{"formula": "TiRh3", "sg": "No. 221", "xc": "PBE+SOC", "volume [Å³ per atom]": 14, "expt.": "volume = 13.96 Å³/atom (diffraction)"}
{"formula": "NaMnCl4", "sg": "No. 148", "xc": "r2SCAN+U", "volume [Å³ per atom]": 25}
{"formula": "zinc blende HgTe", "case": "2 GPa", "xc": "r²SCAN", "volume [Å³ per atom]": 34, "expt.": "HgTe (F-43m) at ambient pressure: volume = 33.85 Å³/atom (diffraction)"}
{"formula": "MgS", "sg": "No. 187", "xc": "r2SCAN+rVV10", "volume [Å³ per atom]": 18, "expt.": "MgS (Fm-3m): volume = 17.61 Å³/atom (diffraction)"}
{"formula": "tetragonal PbTiO3", "sg": "P4mm", "case": "+0.75% uniaxial strain along [110]", "xc": "revPBE", "volume [Å³ per atom]": 15, "expt.": "unstrained PbTiO3 (P4mm): volume = 12.62 Å³/atom (298 K, diffraction)"}
{"formula": "MnTiN", "sg": "No. 129", "xc": "r²SCAN", "volume [Å³ per atom]": 11}
{"formula": "antifluorite Na2Se", "sg": "No. 225", "xc": "GGA-PBEsol", "volume [Å³ per atom]": 26, "expt.": "volume = 26.31 Å³/atom (diffraction)"}
{"formula": "K4CdBi2", "sg": "No. 166", "xc": "r2SCAN+rVV10", "volume [Å³ per atom]": 46}
{"formula": "LaThPN4", "sg": "No. 6", "xc": "r2SCAN+rVV10", "volume [Å³ per atom]": 14}
{"formula": "L12 ZrIr3", "sg": "No. 221", "xc": "r²SCAN", "volume [Å³ per atom]": 15, "expt.": "volume = 15.33 Å³/atom (diffraction)"}
{"formula": "alpha-NbPt3", "xc": "r²SCAN", "volume [Å³ per atom]": 16, "expt.": "NbPt3 (P21/m): volume = 15.35 Å³/atom (diffraction)"}
{"formula": "CaRuP", "sg": "P4/nmm", "xc": "r²SCAN", "volume [Å³ per atom]": 21}